First-principles data

Li8Na2O44U11W2 (space group P-1, triclinic) by r²SCAN shifted to the HSE06 gap => zero-frequency electronic refractive index 2.05, ε_inf 4.19, refractive index n (λ = 589 nm) 2.11, long-wavelength birefringence 0.058, 589 nm birefringence 0.053, V_d 22
BGaH5NO9P2 (space group P21/c, monoclinic) by r²SCAN shifted to the HSE06 gap => zero-frequency electronic refractive index 1.57, ε_inf 2.48, refractive index n (λ = 589 nm) 1.58, long-wavelength birefringence 0.014, 589 nm birefringence 0.014, V_d 86
ordered CuIn0.5Ga0.5TeSe (space group C2, monoclinic) by r²SCAN+rVV10 shifted to the HSE06 gap => zero-frequency electronic refractive index 3.11, ε_inf 9.70, refractive index n (λ = 589 nm) 3.64, long-wavelength birefringence 0.066, 589 nm birefringence 0.056, threshold energy for direct absorption of 1 per micrometer 1.03 eV
Ba3S8Ta2 (space group P2/m, monoclinic) by r²SCAN+rVV10 shifted to the HSE06 gap => zero-frequency electronic refractive index 2.76, ε_inf 7.62, refractive index n (λ = 589 nm) 3.33, long-wavelength birefringence 0.036, 589 nm birefringence 0.095, threshold energy for direct absorption of 1 per micrometer 1.71 eV
GaSe3Si (space group C2/m, monoclinic) by r²SCAN+rVV10 shifted to the HSE06 gap => zero-frequency electronic refractive index 2.67, ε_inf 7.15, refractive index n (λ = 589 nm) 2.90, long-wavelength birefringence 0.228, 589 nm birefringence 0.246, threshold energy for direct absorption of 1 per micrometer 2.66 eV
AgF6InRb2 (space group Fm-3m, cubic) by r²SCAN shifted to the HSE06 gap => zero-frequency electronic refractive index 1.51, ε_inf 2.28, refractive index n (λ = 589 nm) 1.52, V_d 54, threshold energy for direct absorption of 1 per micrometer 4.47 eV, calculated E_onset − E_g 0.74 eV
La2S5Th (space group Pnma, orthorhombic) by r²SCAN shifted to the HSE06 gap => zero-frequency electronic refractive index 2.63, ε_inf 6.92, refractive index n (λ = 589 nm) 2.81, long-wavelength birefringence 0.030, 589 nm birefringence 0.032, threshold energy for direct absorption of 1 per micrometer 2.94 eV
cesium titanium bromide (Cs2TiBr6) (space group Fm-3m, cubic) by r²SCAN+rVV10 shifted to the HSE06 gap => zero-frequency electronic refractive index 2.02, ε_inf 4.08, refractive index n (λ = 589 nm) 2.17, threshold energy for direct absorption of 1 per micrometer 2.87 eV, calculated E_onset − E_g 0.16 eV, threshold energy for direct absorption of 10 per micrometer 3.04 eV
MgFeBr4 (space group C2/m) by r²SCAN+U+rVV10 shifted to the HSE06 gap => zero-frequency electronic refractive index 1.92, ε_inf 3.70, refractive index n (λ = 589 nm) 1.97, long-wavelength birefringence 0.062, 589 nm birefringence 0.073, V_d 28
BiLaOSe2 (space group P4/nmm, tetragonal) by r²SCAN shifted to the HSE06 gap + SOC => zero-frequency electronic refractive index 4.55, ε_inf 20.7, refractive index n (λ = 589 nm) 2.56, long-wavelength birefringence 2.101, 589 nm birefringence 0.738, threshold energy for direct absorption of 1 per micrometer 0.47 eV
CaO4Y2 (space group Pnma, orthorhombic) by r²SCAN shifted to the HSE06 gap => zero-frequency electronic refractive index 1.92, ε_inf 3.68, refractive index n (λ = 589 nm) 1.95, long-wavelength birefringence 0.032, 589 nm birefringence 0.034, V_d 44
B2O6PbPu (space group R-3, rhombohedral) by r²SCAN shifted to the HSE06 gap => zero-frequency electronic refractive index 1.97, ε_inf 3.89, refractive index n (λ = 589 nm) 2.04, long-wavelength birefringence 0.058, 589 nm birefringence 0.065, threshold energy for direct absorption of 1 per micrometer 2.72 eV
K2RaIrO4 (space group I-4m2) by r²SCAN shifted to the HSE06 gap => zero-frequency electronic refractive index 2.00, ε_inf 4.02, refractive index n (λ = 589 nm) 2.12, long-wavelength birefringence 0.283, 589 nm birefringence 0.341, threshold energy for direct absorption of 1 per micrometer 2.35 eV
NaTl2InBr4 (space group P2/m) by r²SCAN+rVV10 shifted to the HSE06 gap => zero-frequency electronic refractive index 2.20, ε_inf 4.82, refractive index n (λ = 589 nm) 2.43, long-wavelength birefringence 0.029, 589 nm birefringence 0.027, threshold energy for direct absorption of 1 per micrometer 2.05 eV
SrCaCdBiAs (space group Cmc21) by r²SCAN+rVV10 shifted to the HSE06 gap => zero-frequency electronic refractive index 3.31, ε_inf 11.0, refractive index n (λ = 589 nm) 4.00, long-wavelength birefringence 0.133, 589 nm birefringence 0.516, threshold energy for direct absorption of 1 per micrometer 1.14 eV
C22H34Cu2I2O4S4 (space group C2/m, monoclinic) by r²SCAN+rVV10 shifted to the HSE06 gap => zero-frequency electronic refractive index 1.82, ε_inf 3.31, refractive index n (λ = 589 nm) 1.86, long-wavelength birefringence 0.101, 589 nm birefringence 0.120, V_d 28
AuF12Ta2 (space group P-1, triclinic) by r²SCAN+rVV10 shifted to the HSE06 gap => zero-frequency electronic refractive index 1.59, ε_inf 2.54, refractive index n (λ = 589 nm) 1.61, long-wavelength birefringence 0.064, 589 nm birefringence 0.071, V_d 53
BeTe (space group F-43m) by r²SCAN shifted to the HSE06 gap => zero-frequency electronic refractive index 2.59, ε_inf 6.69, refractive index n (λ = 589 nm) 2.73, V_d 16, threshold energy for direct absorption of 1 per micrometer 4.48 eV, calculated E_onset − E_g 1.79 eV [observed: refractive index = 2.65 (at 589 nm), electronic permittivity = 7 (zinc blende, 298 K, infrared reflection)]
perovskite SrHfS3 (space group Pnma) by r²SCAN shifted to the HSE06 gap => zero-frequency electronic refractive index 2.54, ε_inf 6.47, refractive index n (λ = 589 nm) 2.76, long-wavelength birefringence 0.136, 589 nm birefringence 0.214, threshold energy for direct absorption of 1 per micrometer 2.50 eV
ordered Cs0.5Na0.5SrCl3 (space group R3, rhombohedral) by r²SCAN+rVV10 shifted to the HSE06 gap => zero-frequency electronic refractive index 1.60, ε_inf 2.57, refractive index n (λ = 589 nm) 1.62, long-wavelength birefringence 0.006, 589 nm birefringence 0.007, V_d 47
BaBiCaLaO6 (space group P-1, triclinic) by r²SCAN shifted to the HSE06 gap => zero-frequency electronic refractive index 2.02, ε_inf 4.08, refractive index n (λ = 589 nm) 2.08, long-wavelength birefringence 0.043, 589 nm birefringence 0.046, V_d 23
ordered Ba0.5Ca0.5Bi2O4 (space group R3m, rhombohedral) by r²SCAN shifted to the HSE06 gap + SOC => zero-frequency electronic refractive index 2.38, ε_inf 5.66, refractive index n (λ = 589 nm) 2.70, long-wavelength birefringence 0.003, 589 nm birefringence 0.152, threshold energy for direct absorption of 1 per micrometer 2.21 eV
Cl4GaK2Tl (space group P2/m, monoclinic) by r²SCAN+rVV10 shifted to the HSE06 gap => zero-frequency electronic refractive index 1.82, ε_inf 3.33, refractive index n (λ = 589 nm) 1.87, long-wavelength birefringence 0.004, 589 nm birefringence 0.004, V_d 24
Cs2Cu2Se4Zr (space group C222, orthorhombic) by r²SCAN+rVV10 shifted to the HSE06 gap => zero-frequency electronic refractive index 2.34, ε_inf 5.49, refractive index n (λ = 589 nm) 2.50, long-wavelength birefringence 0.141, 589 nm birefringence 0.184, V_d 10
FO3SeY (space group P-1, triclinic) by r²SCAN shifted to the HSE06 gap => zero-frequency electronic refractive index 1.71, ε_inf 2.92, refractive index n (λ = 589 nm) 1.73, long-wavelength birefringence 0.174, 589 nm birefringence 0.186, V_d 44
Dy2Li3Se6Tm (space group C2/m, monoclinic) by r²SCAN shifted to the HSE06 gap => zero-frequency electronic refractive index 2.46, ε_inf 6.07, refractive index n (λ = 589 nm) 2.63, long-wavelength birefringence 0.110, 589 nm birefringence 0.150, threshold energy for direct absorption of 1 per micrometer 3.56 eV
magnesium tantalate (MgTa2O6) (space group Pmn21, orthorhombic) by r²SCAN shifted to the HSE06 gap => zero-frequency electronic refractive index 2.10, ε_inf 4.43, refractive index n (λ = 589 nm) 2.16, long-wavelength birefringence 0.073, 589 nm birefringence 0.081, V_d 28 [observed: MgTa2O6 (P42/mnm): refractive index = 2.18 (along c, direct focusing in a polarizing microscope)]
PuBr4 (space group C2/c) by r²SCAN+rVV10 shifted to the HSE06 gap => zero-frequency electronic refractive index 2.14, ε_inf 4.57, refractive index n (λ = 589 nm) 2.25, long-wavelength birefringence 0.221, 589 nm birefringence 0.295, threshold energy for direct absorption of 1 per micrometer 1.62 eV
AgI4LiMn (space group I-4, tetragonal) by r²SCAN+U+rVV10 shifted to the HSE06 gap => zero-frequency electronic refractive index 1.99, ε_inf 3.95, refractive index n (λ = 589 nm) 2.06, long-wavelength birefringence 0.005, 589 nm birefringence 0.003, V_d 20
Ca3NaO6Os (space group R-3c, rhombohedral) by r²SCAN shifted to the HSE06 gap => zero-frequency electronic refractive index 2.08, ε_inf 4.31, refractive index n (λ = 589 nm) 2.20, long-wavelength birefringence 0.026, 589 nm birefringence 0.033, threshold energy for direct absorption of 1 per micrometer 2.74 eV
CsO3Sb (space group R-3, rhombohedral) by r²SCAN shifted to the HSE06 gap => zero-frequency electronic refractive index 1.73, ε_inf 3.01, refractive index n (λ = 589 nm) 1.76, long-wavelength birefringence 0.010, 589 nm birefringence 0.011, V_d 39
Sc2OCl2 (space group C2/m) by r²SCAN+rVV10 shifted to the HSE06 gap => zero-frequency electronic refractive index 2.73, ε_inf 7.43, refractive index n (λ = 589 nm) 2.55, long-wavelength birefringence 0.424, 589 nm birefringence 1.052, threshold energy for direct absorption of 1 per micrometer 0.63 eV